Experimental results

formula & method & unit cell volume [Å³] \\
\hline
C6H4Cl5Mo2Se4 (R-3, hexagonal axes, 189 atoms per cell, 25 K, diffraction) & experiment & 3490 \\
Ni3S2 (R32, hexagonal axes, 15 atoms per cell, diffraction) & experiment & 204 \\
MgAl2O4 (spinel, Fd-3m, 56 atoms per cell, 299 K, X-ray diffraction) & experiment & 528 \\
CaInRh (Pnma, 12 atoms per cell, cell quoted from ICSD entry 410841) & experiment & 262 \\